[DFT (r2SCAN)] SrPdPt2Si2 in P-3m1, #164: bulk modulus B0 = 115 GPa
[DFT (r2SCAN)] Ag2Zn2Al in C2/c: bulk modulus B0 = 104 GPa
[DFT (r2SCAN)] La12MgAl3 in P4/mmm: bulk modulus B0 = 36 GPa
[r2SCAN+rVV10] SrCa2Zn2Si2 in R-3m, #166: bulk modulus B0 = 41 GPa
[r2SCAN+U] CaCo3(CO3)4 in P1, #1: bulk modulus B0 = 120 GPa
[r2SCAN+rVV10] Co2SeS in P2: bulk modulus B0 = 26 GPa
[DFT (r2SCAN)] copper zinc tin sulphide in P-42c, #112: bulk modulus B0 = 77 GPa; vs experiment: Cu2ZnSnS4 (ordered kesterite, I-4): bulk modulus 74 GPa (300 K, high-pressure powder XRD)
[DFT (r2SCAN)] bismuth scandium oxide in Pnma, #62: bulk modulus B0 = 98 GPa
[DFT (r2SCAN)] AlVO4 in Cmcm: bulk modulus B0 = 122 GPa
[r2SCAN+U] AlV2F9 in P-3m1, #164: bulk modulus B0 = 120 GPa
[DFT (r2SCAN)] Ta8SeS in C2/m, #12: bulk modulus B0 = 98 GPa
[DFT (r2SCAN)] Y2CuGe in Amm2, #38: bulk modulus B0 = 78 GPa
[hybrid DFT (HSE06)] HfZrNi4Al2 in P-6m2: bulk modulus B0 = 163 GPa
[DFT (r2SCAN)] Hf3O3N2 in Cmcm, #63: bulk modulus B0 = 194 GPa
[DFT (r2SCAN)] ScIr2O6 in P-31m: bulk modulus B0 = 186 GPa
[PET-OMAD-S (machine-learned potential)] Ca5Ag4Al in P4/mmm, #123: bulk modulus B0 = 40 GPa
[DFT (r2SCAN)] Na3Ca3InP4 in P63mc, #186: bulk modulus B0 = 41 GPa
[DFT (r2SCAN)] MnAl2 in I41/amd, #141: bulk modulus B0 = 96 GPa
[DFT (r2SCAN)] Y2Sc2Sn2N in I4/mmm: bulk modulus B0 = 86 GPa
[r2SCAN+rVV10] Sr2MnGeSe5 in Cmc21, #36: bulk modulus B0 = 43 GPa
[r2SCAN+U] Mg2CoNb2O8 in C2/c: bulk modulus B0 = 153 GPa
[r2SCAN+rVV10] C16H40CuN14 in I4/m, #87: bulk modulus B0 = 12 GPa
[DFT (r2SCAN)] MgGa2 in P6/mmm, #191: bulk modulus B0 = 59 GPa
[DFT (r2SCAN)] VPt3 in Pm-3m, #221: bulk modulus B0 = 251 GPa